Simulation summary

According to r2SCAN+rVV10, Rb2SrZrSe4 (#10) has an average volume per atom of 30.6 Å³ per atom.
At the r2SCAN+U level, Li4MnCr3(PO4)4 (#6) shows an average volume per atom of 10.7 Å³ per atom.
At the r2SCAN meta-GGA level, HoVO4 (I41/a) shows an average volume per atom of 11.6 Å³ per atom. In experiments on HoVO4 (I41/amd), the volume is 12.98 Å³/atom (diffraction).
At the rev-vdW-DF2 level, TaSn3S2Se6 (P3m1) (at 3 GPa) shows an average volume per atom of 22.7 Å³ per atom.
At the r2SCAN+U level, Ni2ZrO5 (#2) shows an average volume per atom of 11.9 Å³ per atom.
At the r2SCAN meta-GGA level, PdAu3Zn4 (Pmma) shows an average volume per atom of 15.2 Å³ per atom.
At the DFT (PBEsol) level, Fe5Ni3 (#155) shows an average volume per atom of 11.2 Å³ per atom.
At the DFT (PBEsol) level, Cd4HgSeTe4 (#82) (+1.2% uniaxial deformation along [110]) shows an average volume per atom of 33.0 Å³ per atom.